Computed values

| Crystal | Space group | System | Theory | Remark | Formation enthalpy [eV per atom] | lab value |
|---|---|---|---|---|---|---|
| YLuGe2O7 | C2 | - | DFT (PBEsol) | - | -2.7 | - |
| Zr4SnTe5 | C2/m | - | r2SCAN+rVV10 | - | -0.9 | - |
| Hf2TaO5N | P21/c | - | HSE06 hybrid DFT | - | -3.1 | - |
| Li3NiIr5Zn | Cm | - | DFT (PBEsol) | - | -0.2 | - |
| Hf2TiMoN2 | Amm2 | - | DFT (PBEsol) | - | -1.2 | - |
| Y2PdAg | P4/mmm | - | optPBE-vdW | - | -0.6 | - |
| Na2PbI4 | Imma | ordered Imma structure with 62% unlike-atom pairs | SCAN+rVV10 | doubtful: it includes the strain energy of another functional's geometry | -1.3 | - |
| full-Heusler Ni2TiSn | - | - | revPBE | - | -0.4 | formation enthalpy = -187 kJ/mol (298 K, direct reaction calorimetry) |
| ScRu2Sb | Fm-3m | - | r2SCAN meta-GGA | - | -0.7 | - |
| ZnAg2SiTe4 | I-42m | - | PET-OMat-S+D3(BJ) (machine-learned potential) | - | -0.1 | - |
| Ag2PtF6 | R-3 | - | r2SCAN+D4 | - | -1.4 | - |
| Zr2S3Te | P3m1 | - | HSE06 hybrid DFT | doubtful: it includes the strain energy of another functional's geometry | -1.6 | - |
| LaCu5 | F-43m | - | HSE06 hybrid DFT | doubtful: it includes the strain energy of another functional's geometry | -0.1 | LaCu5 (P6/mmm): formation enthalpy = -75.7 kJ/mol, or -0.131 eV/atom (298 K) |
| chromium thiophosphate | C2/m | - | r2SCAN+rVV10 | - | -0.6 | - |
| Cs3FeO3 | P2_1/c | - | HSE06 hybrid DFT | - | -1.4 | - |
| Ni2Sn2Al | P-3m1 | - | PET-OMat-S (machine-learned potential) | - | -0.2 | - |